First-principles data

formula  space group  system  theory  result  lab value
NaCl-type SrO  -  -1% biaxial strain in the (111) plane  PBEsol+D3(BJ)  electron effective mass m* 0.49 mₑ  unstrained SrO (Fm-3m): electron mass 0.77 m_e (polaron, Hall mobility)
sodium lithium palladium hydride NaLi3PdH4  P-43m  -  DFT-r2SCAN  net spin moment 0.00 μB per atom  -
AlCdZr2Ni4In2  Amm2  -  DFT-PBEsol  frequency of the highest optical mode at Γ in the computed cell 255.1 1/cm  -
TaWB2O8  I-4m2  -  DFT-r2SCAN  elastic shear modulus 154 GPa; Young's modulus (Y) 393 GPa  -
Mg2SSe  P3m1  -  PET-OMat-S (machine-learned potential)  average lattice thermal conductivity at room temperature 15.34 W/(m·K); in-plane (⊥ c) lattice thermal conductivity at room temperature 16.50 W/(m·K); c-axis component of the lattice thermal conductivity tensor at room temperature 13.01 W/(m·K); directionally averaged lattice thermal conductivity at room temperature without isotope scattering 16.22 W/(m·K)  -
lithium beryllium aluminum sulfide LiBe3AlS5  P1  -  DFT-r2SCAN  electronic dielectric constant 4.64; frequency of the softest optical mode at the Brillouin-zone center 180 1/cm; highest zone-centre vibrational frequency including the LO shift 633 1/cm; average frequency of the IR-active modes 458 1/cm  -
tantalum niobium carbide TaNbC2  P-6m2  -  DFT-PBEsol  lowest q = 0 optical phonon frequency ν_opt (minus sign if imaginary) 214.1 1/cm  -
Zn-Pt compound ZnPt  Pm-3m  -  DFT-PBEsol  calculated band gap 0.00 eV  -
rock-salt NbC  Fm-3m  -  DFT-PBEsol  average DOS within approximately ±0.2 eV of the Fermi level 0.362 states/eV per atom; average vF 8.192 10⁵ m/s; Voigt–Reuss–Hill shear modulus 212.9 GPa; polycrystalline Young's modulus (Hill) 523.3 GPa; C11 716.8 GPa; C12 124.2 GPa  shear modulus 167 GPa (average shear modulus), Young's modulus 580 GPa, C11 620 GPa (rock salt, single crystal), C12 200 GPa (rock salt, single crystal)
gallium aluminum phosphide Ga2AlP3  P3m1  -  PBE0@PBE  calculated minimum vertical band gap 3.530 eV  -
Sc-Mn-Al compound ScMn4Al8  I4/mmm  double counting: fixed, kelvin: 600  PBEsol+DMFT at 600 K with a fixed double counting, paramagnetic  energy gap from paramagnetic DMFT 0.0 eV; mass enhancement m*/m from DFT+DMFT 2.7; coefficient of the T-linear electronic heat capacity per formula unit in DMFT 58.7 mJ/(mol K²); largest screened local moment along one axis from paramagnetic DMFT 1.5 μ_B; maximum DMFT instantaneous local moment √⟨m_z²⟩ 2.42 μ_B  -
Mo2RuCo  P4/mmm  neutral Ru-on-Co antisite, 32-atom cell  DFT-PBEsol  mean outward relaxation of the nearest neighbours around the defect 0.033 angstrom; greatest distance moved by any host atom 0.035 angstrom  -
Hf-Co-Ga compound Hf2CoGa8  P4/mmm  -  DFT-r2SCAN  bulk modulus 115 GPa  -
Os2Al3  I4/mmm  -  DFT-PBEsol  density 11.25 g cm⁻³; mean NN distance 2.559 angstrom; a-axis lattice constant 3.100 angstrom; c-axis lattice parameter 14.17 angstrom; average distance from the Os site to its 14 nearest neighbors 2.785 angstrom  a = 3.106, c = 14.184 Å
Lu-Rh-Ir compound Lu2RhIr  P4/mmm  -  DFT-PBEsol  ωln 10.5 meV; λ⟨ω²⟩ 15 meV²  -
TiSSe  P3m1  2D form, 2 layers  PBE+D3(BJ)  cleavage energy 0.56 J/m2  -